Calculated properties

At the r2SCAN level, orthorhombic LiNd₄AgO₈ (Cmmm, #65) (remark: 4f levels left out) shows an energy above the ground-state hull of 0.0 meV/atom and a D_calc of 6.96 g/cc.
According to r2SCAN, rhombohedral KSn₂(PO₄)₃ (R3̄, #148) has a volume per atom of 13.3 A^3/atom. Experimentally, it has a volume of 13.13 Å³/atom (296 K, diffraction).
According to r2SCAN, monoclinic SrNi₃Ge₂ (C2/m, #12) has an average Bader volume of Sr of 18.6 Å³, an average Bader volume of Ni of 13.6 Å³ and an average Bader volume of Ge of 19.8 Å³.
At the r²SCAN+rVV10 with HSE06 band edges level, a Se(Hg) center in monoclinic HgCd₂Se₃ (Cc, #9) (at the defect's most favorable μ limit) (remark: further charges may be stable) shows a charge-state +2 formation energy (EF at the VB maximum) of 1.02 eV, a charge-state +1 formation energy (EF at the VB maximum) of 1.14 eV and a charge-state 0 formation energy (EF at the VB maximum) of 1.49 eV.
According to r²SCAN+rVV10, orthorhombic Sc₃Bi₂As (Fddd, #70) has a Sc 3d PDOS at EF (states/eV/Sc atom) of 0.22, a Bi 6s PDOS at EF (states/eV/Bi atom) of 0.001, a Bi 6p PDOS at EF (states/eV/Bi atom) of 0.11, an As 4s PDOS at EF (states/eV/As atom) of 0.001 and an As 4p PDOS at EF (states/eV/As atom) of 0.046.
According to r²SCAN+rVV10, monoclinic Fe₂TaTe₃ (P2₁/m, #11) (300 K) (remark: metallic, and in good metals electrons carry most of the heat; the lattice part leaves out scattering by electrons, so may be too high) has a lattice thermal conductivity (κl) along [100] of 1.5 W/m-K, a lattice thermal conductivity along [010] of 3.7 W/m-K and a lattice thermal conductivity κl in the c direction of 2.3 W/m-K.
According to mBEEF, Ca4ClF3At4 (I-42m) (remark: doubtful: it includes the strain energy of another functional's geometry) has a ΔE_mix vs. P4/nmm CaFAt and P4/nmm CaClAt of 43.84 meV/atom.
According to r2SCAN, orthorhombic kappa-Ga₂O₃ (300 K) has a frequency below which phonons contribute 50% of κL of 55 cm-1 and a frequency below which phonons contribute 90% of κL of 218 cm-1.
At the r2SCAN level, orthorhombic HoSeF (Pnma, #62) (600 K) shows a third- to second-order force ratio F3/F2 in percent at classical thermal displacements of 25, a four-phonon scattering as a percentage of all scattering of heat-carrying phonons of 22 and a percentage of κ_lat carried by phonon coherences of 12.
At the r2SCAN level, cubic TaCoIrZn (F4̄3m, #216) shows a DOS(EF) of 0.31 per eV per atom.
According to r2SCAN, tetragonal Nb₄Rh₄Ga₂BiSb (I4̄, #82) has a calculated bandgap of 0.59 eV.
According to r²SCAN+U, rhombohedral MnPtF₆ (R3̄, #148) has an energy above the ground-state hull of 0.0 meV/atom, a D_calc of 5.71 g/cc and a formation energy with SOC of -2.147 eV per atom. In the lab, it shows a density of 5.64 g/cm³ (LiSbF6 type, powder).